{"formula": "Al4P3As", "sg": "P-4m2", "xc": "GFN1-xTB (tight binding)", "remark": "without LO-TO splitting", "top zone-centre optical mode [1/cm]": 420}
{"formula": "yttrium scandium indium nitride YScInN3", "sg": "P3m1", "xc": "DFT (LDA)", "average electron effective mass [m_0]": 0.46}
{"formula": "Ca3SbAs", "sg": "Pnma", "xc": "DFT-r2SCAN", "E_f [eV/atom]": -1.30}
{"formula": "Sr3PbF8", "sg": "Pm-3m", "xc": "DFT-PBEsol", "optical birefringence (extraordinary minus ordinary)": 0.000}
{"formula": "LiAuSn2 intermetallic", "sg": "P-3m1", "case": "(10-10) slab, 7.5 Å slab", "xc": "DFT-r2SCAN", "work function [eV]": 3.59}
{"formula": "fluorite CdF2", "sg": "Fm-3m", "case": "-3% uniaxial strain along [001]", "xc": "GW (G0W0 from PBE)", "calculated energy gap [eV]": 5.47, "experiment": "unstrained CdF2 (Fm-3m): band gap = 7.8 eV (an indirect gap, at an unstated temperature)"}
{"formula": "NaRaBi intermetallic", "sg": "P-62m", "xc": "DFT-HSE06", "calculated energy gap [eV]": 0.48}
{"formula": "CoFeO2(OH)2", "sg": "Pm", "xc": "r2SCAN+rVV10", "density [g/cm^3]": 4.96, "energy relative to competing phases [meV/atom]": 26, "cohesive energy [eV/atom]": 4.61}
{"formula": "PdCuAu intermetallic", "sg": "P4/mmm", "xc": "DFT-r2SCAN", "density [g/cm^3]": 13.90, "energy relative to competing phases [meV/atom]": 23, "cohesive energy [eV/atom]": 3.92, "D(E_F) [per eV per atom]": 0.32}
{"formula": "rubidium cadmium arsenide RbCdAs", "sg": "P4/nmm", "xc": "DFT-r2SCAN", "magnetic moment per atom [μB/atom]": 0.00}
{"formula": "SrGeP2Se6", "sg": "P21", "xc": "r2SCAN, of the electrons alone, at long wavelengths", "birefringence": 0.154, "index of refraction (n)": 2.627}
{"formula": "sodium lithium silver oxide NaLi2AgO2", "sg": "Ibam", "xc": "DFT-r2SCAN", "E_f [eV/atom]": -1.36}
{"formula": "iron cobalt arsenide FeCoAs", "sg": "P-62m", "xc": "DFT-PBE", "average volume per atom [Å³ per atom]": 12.4}
{"formula": "mercury chloride Hg5Cl4", "sg": "C2/m", "xc": "DFT-HSE06", "calculated direct band gap [eV]": 2.79}
{"formula": "RePSe", "sg": "P21/c", "xc": "DFT-r2SCAN", "E_f [eV/atom]": -0.32}
{"formula": "vanadium technetium chloride VTcCl6", "sg": "P312", "xc": "r2SCAN+U fit to orders, Monte Carlo", "T_N from exchange constants fitted to spin-configuration energies [K]": 115}
{"formula": "ZrSiC2", "sg": "P3m1", "xc": "DFT-PBEsol", "average volume per atom [Å³ per atom]": 13.2}
{"formula": "SrZn5 intermetallic", "sg": "P6/mmm", "xc": "PET-OMat-S (machine-learned potential)", "average volume per atom [Å³ per atom]": 19.1, "experiment": "SrZn5 (Pnma): volume = 19.59 Å³/atom (diffraction)"}
{"formula": "lithium antimonide Li2Sb", "sg": "P-62m", "xc": "DFT-PBEsol", "magnetic moment per atom [μB/atom]": 0.00}
{"formula": "gallium arsenide GaAs", "case": "(10-10) thin film, ~10 Å thick, outermost As replaced by P", "xc": "HSE06@PBE", "calculated smallest valence-to-conduction band gap at the same k-point [eV]": 1.815}
{"formula": "corundum-type Mg4Ta2O9", "sg": "P-3c1", "case": "temperature: 300, bands: hse06, carriers: holes, doping: 19", "xc": "AMSET (r2SCAN's bands fitted to HSE06's, with spin-orbit coupling)", "POP share of the total hole scattering rate at 300 K (pure crystal) [%]": 94, "1/τ_POP (holes, pure crystal, 300 K) [per ps]": 49.6, "hole drift mobility μ computed using AMSET at a carrier density of 10¹⁹ cm⁻³ and 300 K [cm² V⁻¹ s⁻¹]": 11, "electrical conductivity σ computed with AMSET for 10¹⁹ cm⁻³ hole doping at 300 K [S/cm]": 18, "Seebeck coefficient calculated with AMSET at 300 K and a hole concentration of 10¹⁹ cm⁻³ [μV K⁻¹]": 402}
{"formula": "wurtzite ZnO", "sg": "P63mc", "case": "pressure: 7.5 GPa", "xc": "DFT-PBEsol", "min. optical phonon freq. at Γ (imag. as negative) [1/cm]": 81.96, "directionally averaged lattice thermal conductivity κ_L at 300 K [W/mK]": 41.41, "lattice contribution to the thermal conductivity normal to the c axis at 300 K [W/mK]": 37.86, "lattice thermal conductivity κ_L along c at 300 K [W/mK]": 48.52, "directionally averaged lattice thermal conductivity at 300 K without isotope scattering [W/mK]": 46.48, "experiment": "ZnO (P63mc) at ambient pressure: thermal conductivity = 55 W/(m K) (along c, 295 K, time-domain thermoreflectance); ZnO (wurtzite, P63mc) at ambient pressure: thermal conductivity = 54 W/(m K) (300 K), thermal conductivity = 60 W/(m K) (in the basal plane)"}
{"formula": "ordered Cs0.5Rb0.5CrBr3", "sg": "P21", "xc": "r2SCAN+rVV10", "average volume per atom [Å³ per atom]": 31.0}
{"formula": "NiCuIn intermetallic", "sg": "P3m1", "xc": "PET-OMat-S (machine-learned potential)", "bulk elastic modulus [GPa]": 95}
{"formula": "Li2Dy3O(BO3)3", "sg": "P1", "xc": "DFT-r2SCAN", "remark": "4f moments left out", "magnetic moment per atom [μB/atom]": 0.00}
{"formula": "lanthanum palladium germanide LaPdGe3", "sg": "I4mm", "xc": "DFT-r2SCAN", "r2SCAN resistivity of a square wire of width 8 nm at 300 K [μΩ cm]": 26.9}
{"formula": "(100)-oriented Hf2CN surface", "sg": "C2/m", "case": "14.6 Å slab", "xc": "DFT-PBEsol", "work function [eV]": 3.24}
{"formula": "NiAs-type TiAs", "sg": "P63/mmc", "xc": "DFT-PBEsol", "density [g/cm^3]": 5.968, "nearest-neighbor distance averaged over all atoms [Å]": 2.576, "lattice parameter a [Å]": 3.602, "cell parameter along the c axis [Å]": 6.081, "⟨d⟩ from the Ti site to its 8 NNs [Å]": 2.692, "experiment": "a = 3.645, c = 6.109 Å (β, anti-NiAs type, 298 K)"}
{"formula": "(POBr3)2(Br2)", "sg": "P-1", "xc": "r2SCAN+D4", "calculated energy gap [eV]": 2.74}
{"formula": "LaCuOS", "sg": "P4/nmm", "xc": "r2SCAN+rVV10", "wavenumber of the softest optical phonon [1/cm]": 67, "ω_max(Γ) with LO–TO splitting [1/cm]": 566, "combined spectral width of the hyperbolic regions [1/cm]": 253}
{"formula": "copper manganese fluoride CuMnF4", "sg": "C2/m", "xc": "r2SCAN+U", "remark": "the magnetic order is undecided", "maximum local magnetic moment [μB]": 4.31, "magnetization [T]": 0.67, "FM stabilisation energy against the most favourable competing order [meV per magnetic atom]": -28.4}
{"formula": "cesium tantalum chloride CsTaCl6", "sg": "C2/c", "xc": "r2SCAN+rVV10", "density [g/cm^3]": 3.88, "cohesive energy [eV/atom]": 4.05}